DFT-HSE06 run on orthorhombic LiCuS [Cmcm] finished: calculated smallest direct gap = 2.137 eV
PBEsol+D3(BJ) run on tetragonal NaAuC2 [P4/mmm] finished: calculated smallest direct gap = 0.997 eV
DFT-HSE06 run on cubic LiVPtZn [F-43m] (remark: doubtful: a missing or small moment may come from starting with too little spin, or none) finished: calculated smallest direct gap = 0.823 eV, G_VRH = 71.87 GPa, Hill Young's modulus EH = 186.8 GPa, elastic stiffness coefficient c11 = 205.3 GPa, elastic stiffness coefficient c12 = 130.7 GPa, elastic stiffness coefficient c44 = 111.2 GPa
DFT-HSE06 run on monoclinic Ba2MgAl2As4 [C2/m] finished: calculated smallest direct gap = 1.171 eV, harmonic mean of the directional hole effective masses = 0.468 m_0
DFT-HSE06 run on monoclinic Cd2Hg2ZnSe5 [Cm], (001) in-plane biaxial strain of -0.75% finished: calculated smallest direct gap = 0.830 eV, strain energy Es = 0.637 meV atom⁻¹, mean in-plane stress σ∥ (positive = tensile) = -0.489 GPa
DFT-HSE06 run on tetragonal MgHg2ZnTe4 [P-4m2] finished: calculated smallest direct gap = 1.126 eV, G_VRH = 16.43 GPa, Hill Young's modulus EH = 43.49 GPa, elastic stiffness coefficient c11 = 67.99 GPa, elastic stiffness coefficient c12 = 21.69 GPa, elastic stiffness coefficient c13 = 34.19 GPa
LDA (VWN) run on YSeI [Pmmn], -2% biaxial strain in the (001) plane finished: calculated smallest direct gap = 1.974 eV
mTASK run on Pb3STe2 [Immm], -1.5% biaxial strain in the (010) plane finished: calculated smallest direct gap = 1.454 eV
HSE06@PBE run on B2O3-I, starting from the P31 structure finished: calculated smallest direct gap = 8.789 eV
DFT-HSE06 run on tetragonal LiLa2AuO2S2 [P-4m2] finished: calculated smallest direct gap = 2.439 eV, harmonic mean of the directional hole effective masses = 0.664 m_0
DD-RSH-CAM run on trigonal ScGa2AlN4 [P3m1] finished: calculated smallest direct gap = 4.085 eV
HSE06+D3 run on C5H4O3 [P21/c], at 8 GPa finished: calculated smallest direct gap = 4.256 eV, harmonic mean of the directional hole effective masses = 2.861 m_0
TASK run on rhombohedral Ga4AlBN6 [R3], uniaxial strain ε = -2% along [0001] finished: calculated smallest direct gap = 4.088 eV
PBEsol+D3 run on tetragonal Na2AuH5 [I4mm] finished: calculated smallest direct gap = 1.782 eV
DFT-HSE06 run on cubic Ba6SnO8 [Fm-3m], under biaxial strain of +3% in the (001) plane, other dimensions fixed finished: calculated smallest direct gap = 2.789 eV, mean in-plane stress σ∥ (positive = tensile) = 4.596 GPa
DFT (LDA) run on rhombohedral Cs2InBiI6 [R3] (remark: doubtful) finished: calculated smallest direct gap = 0.320 eV
PBE0 run on rhombohedral YAgSe2 [R-3m] finished: calculated smallest direct gap = 3.679 eV
r2SCAN+rVV10 run on orthorhombic SnGeSe2 [Pmn21], uniaxial strain ε = -0.5% along [100] finished: calculated smallest direct gap = 1.146 eV
DFT-HSE06 run on rhombohedral InGaZnO4 [R3m] finished: calculated smallest direct gap = 3.001 eV; vs experiment: InGaZnO4 (R-3m): band gap = 3.27 eV (powder, optical gap)
DFT-HSE06 run on (100)-oriented monoclinic InGaTe3 surface [C2], thickness t = 19.1 Å (remark: doubtful: the cell's symmetry or starting geometry may have kept it from a lower structure) finished: calculated smallest direct gap = 1.203 eV
DFT-r2SCAN run on tetragonal CuAuInAlTe4 [I-4], (110) in-plane biaxial strain of +1.6% finished: calculated smallest direct gap = 0.174 eV
HSE06+D3(BJ) run on C6H7N3O3 [P21/c] finished: calculated smallest direct gap = 4.177 eV
vdW-DF-cx run on In2GaAlP4 [Pm], -1% uniaxial strain along [010] finished: calculated smallest direct gap = 0.923 eV
SCAN run on cubic ZnO2 finished: calculated smallest direct gap = 3.009 eV
PBE0 run on ScAlN2 [R3m] finished: calculated smallest direct gap = 5.090 eV
DFT-HSE06 run on tetragonal Na2H4InO4Cl [P4/nmm] finished: calculated smallest direct gap = 5.197 eV
HSE12 run on (010)-oriented monoclinic PbCd2Se3 surface [C2/c], thickness t = 12.3 Å finished: calculated smallest direct gap = 1.926 eV
GW (G0W0@r2SCAN) run on tetragonal Sn3Ge3Se5Te [P4mm] finished: calculated smallest direct gap = 0.492 eV
DFT-PBEsol run on rhombohedral In3Al2P3As2 [R3m], at a pressure of 2 GPa finished: calculated smallest direct gap = 0.763 eV
DFT-HSE06 run on BaMgAsF, (100) film, thickness t ≈ 11 Å (ordered-cell indices) finished: calculated smallest direct gap = 1.992 eV
HSE12s run on orthorhombic In2Ga3Sb5 [Imm2] finished: calculated smallest direct gap = 0.492 eV; vs experiment: Ga0.6In0.4Sb (alloy, F-43m): band gap = 0.4 eV (polycrystal, 300 K, electrical and optical)
DD-r2SCANH+SOC run on tetradymite (Bi2Te2S) [R-3m], uniaxial strain ε = -1% along [11-20] finished: calculated smallest direct gap = 0.228 eV; vs experiment: unstrained Bi2Te2S (R-3m): band gap = 0.22 eV (polycrystal, from the Seebeck coefficient against temperature)